Simulation summary

Within r2SCAN, cadmium indium sulfide (CdIn2S4) (I-4, No. 82) is found to have a magnetization M of 0.00 Bohr magnetons per atom.

Within MACE-MPA-0 (machine-learned potential), titanium diselenide (TiSe2) (I4_1/amd, No. 141) is found to have a formation enthalpy of -0.94 eV/atom.

Np2SnO2 (I4/mmm, No. 139) was studied in PBE, where its mass density equals 10.70 g/cm3, its energy relative to competing phases equals -17 meV/atom, its cohesive energy (E_coh) equals 5.89 eV/atom and its DOS(EF) equals 1.77 per eV per atom.

Within WC, w-boron nitride (P6_3mc, No. 186) (external pressure of 2.5 GPa) is found to have an electron effective mass m* of 0.41 m_0.

Within HSE06, BaHg2F6 (P-6, No. 174) is found to have a calculated Eg of 3.92 eV.

CaNiAs (P6_3/mmc, No. 194) (wavelength: 633, thickness: 10) was studied in PBEsol, where its CIELAB red–green component equals -10, its colour coordinate b* equals 11, its C* value in CIELAB colour space equals 15, its planar-surface αs equals 47 %, its luminous transmittance in daylight (10 nm film) equals 49 % and its hyperbolic bandwidth equals 0.23 eV.

RbCuSb2Se4 (Cmcm) was studied in r2SCAN+rVV10, where its mass density equals 5.53 g/cm3, its energy relative to competing phases equals 33 meV/atom and its cohesive energy (E_coh) equals 3.17 eV/atom.

trigonal selenium was studied in revPBE+D3, where its mean atomic volume equals 27.1 Å3/atom. As measured, it has a volume of 26.10 Å³/atom (diffraction).

LiPdSi (Cmcm, No. 63) was studied in PBE, where its calculated Eg equals 0.00 eV.

ScRhGe (Pnma, No. 62) was studied in r2SCAN+rVV10, where its formation enthalpy equals -1.06 eV/atom.

Rb2TiO3 (Cmcm) was studied in r2SCAN, where its εs equals 10.6.

AuGaTe (R3m) was studied in r2SCAN, where its formation enthalpy equals -0.12 eV/atom.

Within HSE06@PBE, the Zr_Ge^{×} defect (site 2 of 2) in HfZrGe2O8 (I-4, No. 82) (simulation box of 24 atoms) is found to have a calculated largest energy gap near the Fermi level of 5.990 eV and a calculated occupied-unoccupied gap of 5.990 eV.

Ti2O3F2 (Cm, No. 8) was studied in vdW-DF3-opt2, where its mass density equals 3.30 g/cm3 and its energy relative to competing phases equals 86 meV/atom.

VGe2Sb (R3m, No. 160) was studied in LDA (remark: without LO-TO splitting), where its highest optical phonon frequency at Γ equals 264 cm⁻¹.

Within HSE06, Cu6SnWS8 (F-43m) is found to have a calculated smallest direct band-gap energy Eg,dir of 2.44 eV.

Within r2SCAN, Ba2Ge2TeO9 (I222, No. 23) is found to have a mass density of 5.75 g/cm3, an energy relative to competing phases of 103 meV/atom and a cohesive energy (E_coh) of 4.89 eV/atom.

Mn5CoGa2 (Pmn2_1, No. 31) was studied in r2SCAN, where its mass density equals 7.14 g/cm3, its cohesive energy (E_coh) equals 3.51 eV/atom and its DOS(EF) equals 0.38 per eV per atom.

NaCrSe (P4/nmm) was studied in r2SCAN, where its magnetization M equals 0.00 Bohr magnetons per atom.

W2MoSe6 (P-62m) was studied in r2SCAN+D4, where its mass density equals 7.60 g/cm3 and its energy relative to competing phases equals 21 meV/atom.

Na2AuAs (Cmcm, No. 63) was studied in r2SCAN, where its calculated EP at the smallest direct gap equals 0.70 eV.

A 2D slab of lead monoxide (PbO) (Pmn2_1, No. 31) (4 ML) was studied in PBE+D3(BJ) (remark: doubtful), where its mh* (harmonic average over directions) equals 2.526 m_0.

Within r2SCAN, of the electrons alone, at long wavelengths, RbTlWO4 (C2/c) is found to have a refractive index of 1.787 and a birefringence δ of 0.116.

Within PBEsol, SiC: 4H-SiC with 3 N added and 1 C removed, structure 8aca80 is found to have an energy change from the start of -1.11 eV.